We ran DD-r2SCANH on Pb4SeTe3 (Pm, #6) and found that its calculated largest eigenvalue gap in the neighborhood of the Fermi level is 0.729 eV and its calculated energy separation between the highest filled and lowest empty states is 0.729 eV.

We ran r²SCAN on a neutral B monovacancy in Al6BAs7 (R3m, #160) (56-atom supercell) and found that its calculated largest eigenvalue gap in the neighborhood of the Fermi level is 0.241 eV and its calculated energy separation between the highest filled and lowest empty states is 0.155 eV.

In experiments on undoped GaTaO4 (P2/c), the band gap is 4.61 eV (powder, diffuse reflectance). When a Pt-on-Ga substitution in wolframite-type gallium orthotantalate (doped with 12.5% platinum) is calculated with DD-r2SCANH, the calculated largest eigenvalue gap in the neighborhood of the Fermi level is 2.582 eV, the calculated energy separation between the highest filled and lowest empty states is 2.582 eV, the total spin moment per cell is 1 μB and the max. atomic spin moment ms is 0.597 μB.

We ran HSE06 on an I-on-Cl substitution in Rb2MnCl6 (Fm-3m, #225) (1-in-24 replacement) and found that its calculated largest eigenvalue gap in the neighborhood of the Fermi level is 1.270 eV, its calculated energy separation between the highest filled and lowest empty states is 1.270 eV, its total spin moment per cell is 12 μB and its max. atomic spin moment ms is 3.445 μB.

We ran HSE06 on a neutral Cd monovacancy (site 1 of 8) in Cd8S3Se5 (P3m1, #156) (48-atom supercell) (remark: doubtful: a hybrid seldom loses a moment, so this one has probably kept a false state from its start) and found that its calculated largest eigenvalue gap in the neighborhood of the Fermi level is 1.364 eV, its calculated energy separation between the highest filled and lowest empty states is 0.000 eV, its total spin moment per cell is 0.010 μB and its max. atomic spin moment ms is 0.080 μB.

We ran DD-RSH-CAM on Mn substituting for Ca in CaAl2O4 (P21/m) (1 in 4) and found that its calculated largest eigenvalue gap in the neighborhood of the Fermi level is 8.380 eV, its calculated energy separation between the highest filled and lowest empty states is 8.380 eV, its total spin moment per cell is 5 μB and its max. atomic spin moment ms is 4.600 μB.

We ran DD-PBE0 on Cd2SeTe (Pmm2) and found that its calculated largest eigenvalue gap in the neighborhood of the Fermi level is 1.214 eV and its calculated energy separation between the highest filled and lowest empty states is 1.214 eV.

We ran PBEsol on neutral O in an interstitial position in SrCaY4S8 (R3m, #160) (28-atom supercell) and found that its calculated largest eigenvalue gap in the neighborhood of the Fermi level is 2.367 eV and its calculated energy separation between the highest filled and lowest empty states is 2.367 eV.